DFT results

compound  space group  observed  theory  volume per atom [Å^3/atom]
Rh6CrZrC  F-43m  -  DFT (PBE)  13.9
Na5S2Br  P3m1  -  r2SCAN+rVV10  25.9
AlCo2Nb  P4/mmm  -  DFT (r2SCAN)  12.6
Si2O3ClF  P1  -  r2SCAN+rVV10  18.6
EuLa2S4  I-42d  -  DFT (r2SCAN)  24.0
RhO2  P42/mnm  -  DFT (r2SCAN)  10.4
KAuTe  P63/mmc  volume = 30.36 Å³/atom (diffraction)  DFT (r2SCAN)  31.4
wurtzite InN  -  volume = 15.39 Å³/atom (diffraction)  PET-MAD-S 1.6+D3(BJ) (machine-learned potential)  15.4
Th2N2ClF  R3m  -  DFT (r2SCAN)  18.9
PtB  P63/mmc  volume = 9.91 Å³/atom (diffraction)  DFT (r2SCAN)  11.7
A-type Sc2O3  -  Sc2O3 (Ia-3): volume = 11.92 Å³/atom (diffraction)  PET-OMAD-S (machine-learned potential)  10.8
Na4BrCl3  Pm-3m  -  rSCAN  23.0